{"compound": "tetragonal Cu3Ba2O4Cl2", "space_group": "I4/mmm", "method": "r²SCAN", "density [g/cc]": 4.66, "cohesive energy of the solid [eV atom⁻¹]": 4.48}
{"compound": "trigonal Al2SrSi2", "space_group": "P-3m1", "method": "PBE", "ΔHf [eV atom⁻¹]": -0.30}
{"compound": "Rb2AgTaS4", "space_group": "Fddd", "method": "r2SCAN+rVV10", "magnetic moment [μB per atom]": 0.00}
{"compound": "rhombohedral InZnLi3Ge2", "space_group": "R3m", "method": "r2SCAN+rVV10", "density [g/cc]": 4.56, "formation energy with respect to competing phases [meV per atom]": 70, "cohesive energy of the solid [eV atom⁻¹]": 2.75, "N(EF) [per eV per atom]": 0.09}
{"compound": "ScMgIn", "space_group": "P-62m", "method": "r²SCAN", "theoretical E_gap [eV]": 0.00}
{"compound": "α-germanium monotelluride", "space_group": "R3m", "experiment": "hole mass 0.3 m_e (2e+20 carriers per cm³, density-of-states)", "method": "r²SCAN", "directional harmonic mean hole mass ⟨1/mh*⟩⁻¹ [mₑ]": 0.186}
{"compound": "triclinic Ir2TeI4", "space_group": "P-1", "method": "r2SCAN+D4", "magnetic moment [μB per atom]": 0.00}
{"compound": "monoclinic Mn2CuNaO6", "space_group": "Cm", "method": "r2SCAN+rVV10", "ΔHf [eV atom⁻¹]": -1.73}
{"compound": "tetragonal Mo2Ba3O5N2", "space_group": "I4/mmm", "method": "r²SCAN", "volume [Å3/atom]": 15.2}
{"compound": "cubic MnMgCs2Br6", "space_group": "Fm-3m", "method": "r2SCAN+rVV10", "volume [Å3/atom]": 30.6}
{"compound": "K3ScBr6", "space_group": "C2", "method": "HSE06", "theoretical minimum vertical gap between the valence and conduction bands [eV]": 4.88}
{"compound": "rhombohedral Sr2BN5", "space_group": "R-3m", "method": "r²SCAN", "magnetic moment [μB per atom]": 0.00}
{"compound": "rhombohedral Zr3CN", "space_group": "R3m", "method": "PET-OMat-S (machine-learned potential)", "remark": "without LO-TO splitting", "highest Γ-point phonon frequency [cm^-1]": 539}
{"compound": "orthorhombic lithium metatitanate (Li2TiO3)", "space_group": "Imm2", "method": "r²SCAN", "dh [pC/N]": 18.5, "minimum principal converse piezoelectric coefficient d with the field along the polar axis [pC/N]": -5.5, "largest shear piezoelectric strain constant [pC/N]": 26.9, "max. thickness-shear k² [%]": 14.5}
{"compound": "matlockite-type SrFBr", "method": "LDA", "volume [Å3/atom]": 20.2}
{"compound": "SnSi3", "space_group": "P-4m2", "system": "-2.4% uniaxial strain along [100]", "method": "PBEsol", "volume [Å3/atom]": 22.9}
{"compound": "Mg3P2", "space_group": "Pn-3m", "system": "(111) surface, 10.4 Å film", "experiment": "bulk Mg3P2 (Ia-3): band gap 1.6 eV (approximate value)", "method": "PBEsol", "theoretical direct gap Eg,dir [eV]": 1.317}
{"compound": "Na4CoO4F", "space_group": "C2/m", "method": "r²SCAN", "density [g/cc]": 2.97, "formation energy with respect to competing phases [meV per atom]": 52, "cohesive energy of the solid [eV atom⁻¹]": 3.80}
{"compound": "K2MnP", "space_group": "P4/nmm", "system": "transition: Néel", "method": "PBE linear response, Monte Carlo", "linear-response Néel temperature TN [K]": 295}
{"compound": "4H-tin(IV) sulfide", "system": "atomically thin sheet, 2 ML", "method": "r2SCAN+D3(BJ)", "energy of cleavage [J/m2]": 0.30}
{"compound": "trigonal CaH2O2", "space_group": "P-3m1", "method": "GW (G0W0 from LDA)", "theoretical direct gap Eg,dir [eV]": 6.961}
{"compound": "MnPdGe", "space_group": "Ima2", "experiment": "MnPdGe (P-62m): net moment 1.17 μB/atom (at 6 K)", "method": "r²SCAN", "magnetic moment [μB per atom]": 1.25}
{"compound": "orthorhombic MgBaSe2", "space_group": "Cmc2_1", "method": "HSE06", "theoretical minimum vertical gap between the valence and conduction bands [eV]": 3.17}
{"compound": "rhombohedral VLi3H6", "space_group": "R-3", "method": "r²SCAN", "density [g/cc]": 1.42, "formation energy with respect to competing phases [meV per atom]": 95, "cohesive energy of the solid [eV atom⁻¹]": 2.61}